First-principles data

Calculations on the (001) surface of Pb2HgO2Cl2 (C2/m) with HSE06, with the vacuum from r2SCAN+rVV10 yield a surface HSE06-calculated ionization energy (IE) of 6.38 eV and an E_vac − E_CBM (HSE06, most stable face) of 3.25 eV.

With HSE06, with the vacuum from r2SCAN+rVV10, we obtain for the Pb₅Cr₂V₂O₁₆(001) surface (C2) a surface HSE06-calculated ionization energy (IE) of 6.45 eV and an E_vac − E_CBM (HSE06, most stable face) of 3.15 eV.

With HSE06, with the vacuum from r2SCAN, we obtain for the Th₂N₂SeBr(100) surface (Cmce) a surface HSE06-calculated ionization energy (IE) of 5.01 eV and a surface electron affinity (EA) from the HSE06 hybrid functional of 3.78 eV.

With HSE06, with the vacuum from r2SCAN+rVV10, we obtain for the (101) surface of SrSnO3 (Imma) (against: InP) a surface HSE06-calculated ionization energy (IE) of 5.92 eV and a surface electron affinity (EA) from the HSE06 hybrid functional of 2.35 eV. As measured, SrSnO3 (Pnma) has a surface ionisation energy of 7.923 eV (film, 11 nm, in situ UPS).

With HSE06, with the vacuum from r2SCAN+rVV10, we obtain for the (010) surface of TlCuO (C2/m) a surface HSE06-calculated ionization energy (IE) of 3.67 eV and an E_vac − E_CBM (HSE06, most stable face) of 2.95 eV.

Calculations on the (01-12) surface of KLa2PTe2 (P-3m1) with HSE06, with the vacuum from r2SCAN+rVV10 yield a surface HSE06-calculated ionization energy (IE) of 4.73 eV and a surface electron affinity (EA) from the HSE06 hybrid functional of 3.59 eV.